{"compound": "In4P3Te", "space_group": "Pm-3m", "method": "SCAN", "average volume per atom [Å³/atom]": 22.9}
{"compound": "HgGe2O5", "space_group": "C2/c", "method": "r²SCAN", "average volume per atom [Å³/atom]": 11.7}
{"compound": "tetragonal potassium thallium chloride KTlCl4", "space_group": "I41/a, No. 88", "expt.": "volume = 30.33 Å³/atom (diffraction)", "method": "r2SCAN+rVV10", "average volume per atom [Å³/atom]": 29.5}
{"compound": "orthorhombic Y-Cu compound YCu2", "space_group": "Imma, No. 74", "expt.": "volume = 18.07 Å³/atom (diffraction)", "method": "r²SCAN", "average volume per atom [Å³/atom]": 17.7}
{"compound": "tetragonal Ca-In-Ga compound CaIn5Ga", "space_group": "P4/mmm, No. 123", "method": "r²SCAN", "average volume per atom [Å³/atom]": 25.8}
{"compound": "tetragonal Ag2ZnGeTe4", "space_group": "I-42m, No. 121", "method": "GGA-PBEsol", "average volume per atom [Å³/atom]": 29.7}
{"compound": "orthorhombic yttrium silver germanide Y2AgGe", "space_group": "Amm2, No. 38", "method": "MACE-MPA-0 (machine-learned potential)", "average volume per atom [Å³/atom]": 24.4}
{"compound": "tetragonal Ag-Cu compound Ag3Cu", "space_group": "P4/mmm, No. 123", "method": "rev-vdW-DF2", "average volume per atom [Å³/atom]": 15.8}